First-principles data

[r2SCAN shifted to the HSE06 gap] monoclinic Eu3P3N7 [P2/c]: refractive index n (λ → ∞) = 2.29, ε∞ = 5.23, real part of the complex refractive index at 589 nm = 2.53, birefringence in the long-wavelength limit = 0.079, birefringence at a wavelength of 589 nm = 0.172, direct absorption onset at α = 1 μm⁻¹ = 2.41 eV
[r2SCAN+U] orthorhombic Fe2Al2Sb2O9 [Pbam]: theoretical direct band gap = 2.75 eV
[r2SCAN] tetragonal Ca2NiPtN [P4/mmm]: net magnetization = 0.00 μ_B/atom
[r2SCAN] orthorhombic W3Ru [Immm] (remark: without LO-TO splitting): highest-frequency Γ mode without LO–TO splitting = 213 cm⁻¹
[r2SCAN+rVV10] Cs2ScPaTe4 [P2/m]: heat of formation = -1.31 eV per atom
[r2SCAN] tetragonal Ba2Pd4InGe3 [P-4m2]: resistivity × MFP, worst axis = 25.4 ×10⁻¹⁶ Ω m²
[r2SCAN] tetragonal La2PdAu3Ga4 [P-4m2]: electronic density of states N(EF) with SO coupling = 0.48 per eV per atom
[r2SCAN] CaAgRhF6 [P42nm]: ordinary refractive index = 1.694, refractive index for light polarized along the c axis = 1.696
[r2SCAN] β-lithium metatitanate [C2/c]: largest phonon frequency in the Brillouin zone = 772 cm⁻¹, frequency of the highest longitudinal optical (LO) mode at the Γ point = 772 cm⁻¹, phonon band center = 387 cm⁻¹, Debye temperature θD from the average phonon frequency = 742 K, largest frequency gap in the phonon band structure = 0 cm⁻¹, zero-point vibrational energy = 72.0 meV per atom
[r2SCAN] tetragonal Ag2AuSn [I-4m2]: resistivity × MFP, worst axis = 18.0 ×10⁻¹⁶ Ω m²
[r2SCAN] (100) triclinic V2SiO5 surface [P-1]: E_surf = 1.24 J m⁻²
[HSE06 with spin–orbit coupling] Al0.6875Ga0.3125N/Al0.4375Ga0.5625N on AlN(0001): conduction band offset of Al0.4375Ga0.5625N with respect to Al0.6875Ga0.3125N = -0.343 eV, theoretical band gap of Al0.6875Ga0.3125N = 4.797 eV, theoretical band gap of Al0.4375Ga0.5625N = 4.265 eV
[PBEsol] monoclinic Mg2OsRuO8 [P2] (remark: doubtful): G_VRH = 66.63 GPa, aggregate Young's modulus Y (VRH) = 172.6 GPa, maximum zone-centre phonon frequency ω_max of the modelled cell = 823.0 cm⁻¹, ΔE_mix vs. P2/c MgRuO4 and P2/c MgOsO4 = -18.91 meV per atom, νH = 0.295, longitudinal sound velocity vl (polycrystalline) = 6.174 km s⁻¹
[r2SCAN] orthorhombic LaNb8O14 [Pbam]: shear modulus μ = 106 GPa, Young's modulus E = 271 GPa
[r2SCAN with spin–orbit coupling] cubic scandium oxide [Ia-3], p-type transport: absolute Seebeck coefficient S(T = 900 K) at doping level N = 1e+18 cm⁻³ = 825 uV/K, absolute Seebeck coefficient S(T = 900 K) at doping level N = 1e+19 cm⁻³ = 626 uV/K, absolute Seebeck coefficient S(T = 900 K) at doping level N = 1e+20 cm⁻³ = 428 uV/K, absolute Seebeck coefficient S(T = 900 K) at doping level N = 1e+21 cm⁻³ = 227 uV/K
[SevenNet-l3i5 (machine-learned potential)] (11-20) trigonal AgCuAl4 surface [P3m1], film 7.1 angstroms in thickness: E_surf = 0.90 J m⁻²
[PBEsol] monoclinic wolframite-type copper tungstate, +3% biaxial (010) strain at constant perpendicular cell length (remark: not the ground state): largest single-site spin moment (m_max) = 0.611 Bohr magnetons; vs lab value: unstrained CuWO4 (P-1): ordered moment 0.67 μB (for Cu)
[HSE06] RbZnScSe3 [Cmcm]: theoretical direct band gap = 2.65 eV, bandgap calculated with spin–orbit coupling (SOC) = 2.49 eV
[r2SCAN+rVV10 shifted to the HSE06 gap] monoclinic C8H5CuN2O2 [P21/c]: refractive index n (λ → ∞) = 2.01, ε∞ = 4.04, real part of the complex refractive index at 589 nm = 2.18, birefringence in the long-wavelength limit = 0.460, birefringence at a wavelength of 589 nm = 0.646, direct absorption onset at α = 1 μm⁻¹ = 2.01 eV
[r2SCAN] Mg2Pd2Al [Immm]: lowest optical phonon frequency at Γ (imaginary shown as negative) = 82.12 cm⁻¹
[r2SCAN with spin–orbit coupling] monoclinic (H3O)2HfF6 [C2/c]: spin splitting of the valence band = 0.00 meV, α (VB spin splitting) = 0.00 eV Å, conduction-electron spin splitting = 0.00 meV, spin-splitting coefficient α for conduction electrons = 0.00 eV Å
[HSE06] Pb3Zn3WO6(PO4)2 [P321]: theoretical Eg = 4.54 eV
[HSE06] orthorhombic MnIr2 [Cmmm], under uniaxial strain of +2.4% in the [010] direction: N(E) within ~0.2 eV of EF = 0.695 states/eV per atom, spin polarization near the Fermi level = 27.46 %, largest single-site spin moment (m_max) = 4.085 Bohr magnetons, E_strained − E_unstrained = 5.951 meV per atom, stress along the uniaxial loading direction (positive for tension) = 5.675 GPa
[r2SCAN] monoclinic La4Ga2Ge5 [P2/m]: occupation n_5d per La atom = 2.1, occupied La 5d band centre relative to EF = -2.09 eV, occupation n_4f per La atom = 0.1, occupied La 4f band centre relative to EF = -1.57 eV, occupation n_4s per Ga atom = 1.0, occupied Ga 4s band centre relative to EF = -6.85 eV